Calculated properties

potassium zinc tin germanide (K4Zn2SnGe) [Amm2, No. 38] by r²SCAN → mean atomic volume 33.3 A^3/atom
CSi3 [P-4m2, No. 115] by PET-MAD-S 1.6 (machine-learned potential) → mean atomic volume 14.5 A^3/atom
MgLu2SiO6 [R-3, No. 148] by GGA-PBEsol → mean atomic volume 10.1 A^3/atom
cesium niobium oxide (Cs3NbO8) [I-42m, No. 121] by HSE → mean atomic volume 19.6 A^3/atom
Ga32As8P23N [C222] by r2SCANh → mean atomic volume 20.4 A^3/atom
CsCl-type FeSi, biaxially strained by -2% in the (110) plane by HSE12s → mean atomic volume 9.6 A^3/atom
CeAu2Al2 [P4/nmm] by r²SCAN → mean atomic volume 20.4 A^3/atom
intermetallic W2Al [I4/mmm, No. 139] by PET-MAD-S 1.6 (machine-learned potential) → mean atomic volume 15.5 A^3/atom
Ca4BiAsBr2 [P2/m] by r2SCAN+rVV10 → mean atomic volume 30.1 A^3/atom
Cs2HfBr5I [I4mm] by MACE-MPA-0+D3(BJ) (machine-learned potential) → mean atomic volume 37.3 A^3/atom
intermetallic BaMg2In3 [P63/mmc, No. 194] by r²SCAN → mean atomic volume 29.2 A^3/atom
intermetallic ZrRhAg2 [I4/mmm, No. 139] by BEEF-vdW → mean atomic volume 17.7 A^3/atom
intermetallic VFeRu3 [P-1, No. 2] by r²SCAN → mean atomic volume 13.2 A^3/atom
Hf2Rh2SbAs [Pm] by r²SCAN → mean atomic volume 19.5 A^3/atom
intermetallic WCo2Zn [P4/mmm, No. 123] by rMS-RPBEl → mean atomic volume 12.2 A^3/atom
magnesium silver antimonide (MgAg2Sb) [I4/mmm, No. 139] by r²SCAN → mean atomic volume 20.0 A^3/atom
LaMn2AlGaB [P4mm, No. 99] by r²SCAN (remark: doubtful) → mean atomic volume 16.8 A^3/atom
CaPbMgO4 [Imma] by r²SCAN → mean atomic volume 13.9 A^3/atom
Cd(SeH)Br [C2/m] by r2SCAN+rVV10 → mean atomic volume 26.1 A^3/atom
barium strontium indium oxide (BaSr2InO) [P4/mmm, No. 123] by SevenNet-0 (machine-learned potential) → mean atomic volume 30.2 A^3/atom
strontium scandium oxide (Sr2Sc2O5) [C2/m, No. 12] by SevenNet-0 (machine-learned potential) → mean atomic volume 15.2 A^3/atom
titanium tungsten carbide (Ti2WC3) [C2/m, No. 12] by r²SCAN → mean atomic volume 10.1 A^3/atom
BaCa4Mg [P4/mmm] by GAM → mean atomic volume 41.7 A^3/atom
Cr3SeI7 [P3m1, No. 156] by r2SCAN+U+rVV10 → mean atomic volume 31.5 A^3/atom
RbAc(SeO3)2 [Cc, No. 9] by r²SCAN → mean atomic volume 19.1 A^3/atom
Ag2CO3 [P21/m], at 7.5 GPa by CAM-B3LYP → mean atomic volume 11.7 A^3/atom [expt.: Ag2CO3 (P21/m) at ambient pressure: volume = 12.57 Å³/atom (diffraction)]
PtNi2Si4 [R-3m], at 9 GPa by GFN1-xTB (tight binding) → mean atomic volume 14.1 A^3/atom
magnesium manganese iridium boride (Mg2MnIr5B2) [P4/mbm, No. 127] by r²SCAN → mean atomic volume 12.9 A^3/atom
intermetallic MnPt8Ga2 [C2/m, No. 12] by r²SCAN → mean atomic volume 15.1 A^3/atom
intermetallic SrCa3Zn2 [P4mm, No. 99] by r2SCAN+SOC → mean atomic volume 32.0 A^3/atom
intermetallic Ni3Pd [I4/mmm, No. 139], spin-unpolarized by GGA-PBEsol → mean atomic volume 11.5 A^3/atom
cesium actinium molybdenum oxide (CsAcMo2O7) [P4/mmm, No. 123] by r2SCAN+U → mean atomic volume 15.5 A^3/atom